Computed values

When Fe2Pd3Zn in P4/mmm is calculated with HSE06, the theoretical band gap is 0.00 eV.
We ran r2SCAN on OsIrBaO$_{6}$ in Imma, no. 74 and found that its theoretical band gap is 0.00 eV.
When RbBaNpS4 in I4mm is calculated with HSE06, the theoretical band gap is 1.52 eV.
When YO$_{2}$ in C2/m, no. 12 is calculated with r2SCAN, the theoretical band gap is 4.37 eV.
We ran HSE06 on Cu$_{2}$YKO$_{4}$ in P4/mmm, no. 123 and found that its theoretical band gap is 2.42 eV.
When ScKSe$_{2}$ in R3m, no. 160 is calculated with RS-DDH, the theoretical band gap is 2.63 eV.
We ran PBEsol+DMFT on Ta3MoC4 in Pm-3m and found that its theoretical band gap is 0.00 eV.
We ran HSE06 on the (101) SnRu$_{5}$Ti$_{4}$ surface in P4/mmm, no. 123 (film 9.0 angstroms in thickness) and found that its theoretical band gap is 0.00 eV.
We ran HSE06 on Rb2IF in P4/nmm and found that its theoretical band gap is 5.23 eV.
In the lab, Zn2MgO3 (alloy, P63mc) shows a band gap of 3.99 eV (film, optical transmission). We ran LDA on Zn$_{2}$MgO$_{3}$ in I4/mmm, no. 139 (+1.6% biaxial strain parallel to (001)) and found that its theoretical band gap is 1.52 eV.
We ran B3PW91 on Tl$_{2}$SiF$_{6}$ in Fm-3m, no. 225 (keeping the Cs$_{2}$SiF$_{6}$ lattice) and found that its theoretical band gap is 6.87 eV.
When TlLiFr$_{2}$Br$_{6}$ in Fm-3m, no. 225 is calculated with HSE06, the theoretical band gap is 1.61 eV.
When Ba6RhAgAu in P-31c, no. 163 is calculated with r2SCAN, the theoretical band gap is 0.00 eV.
We ran r2SCAN+D3(BJ) on Zr$_{3}$HfS$_{8}$ in R-3m, no. 166 and found that its theoretical band gap is 1.10 eV.
When B$_{4}$SbAs$_{3}$ in P-43m, no. 215 is calculated with HSE06, the theoretical band gap is 1.63 eV.
When SnPtSSe3 in Cm is calculated with optB88-vdW, the theoretical band gap is 0.64 eV.
When the (010) K$_{4}$RbF$_{5}$ surface in C2/m, no. 12 (film 7.6 angstroms in thickness) is calculated with r2SCAN, the theoretical band gap is 5.45 eV.
When NbMg$_{4}$CaO$_{6}$ in C2/m, no. 12 is calculated with PBEsol, the theoretical band gap is 0.00 eV.
When Al$_{4}$Pt$_{2}$Ir$_{4}$NbTa$_{5}$Sb$_{2}$ in C222, no. 21 is calculated with HSE06, the theoretical band gap is 0.68 eV.
When TiUTlTe$_{5}$ in Pmma, no. 51 is calculated with HSE06, the theoretical band gap is 0.00 eV.
We ran evGW0@r2SCAN on C$_{5}$H$_{5}$Br$_{2}$N in Pca2$_{1}$, no. 29 (under 6 GPa) and found that its theoretical band gap is 4.52 eV.
When CoNiNa$_{2}$F$_{6}$ in P2$_{1}$/c, no. 14 is calculated with HSE06, the theoretical band gap is 5.11 eV.
When Ga$_{3}$V$_{2}$Nb in Cmmm, no. 65 is calculated with r2SCAN, the theoretical band gap is 0.00 eV.
When Fe$_{14}$CrTi$_{6}$Si$_{7}$ in R-3, no. 148 is calculated with r2SCAN, the theoretical band gap is 0.80 eV.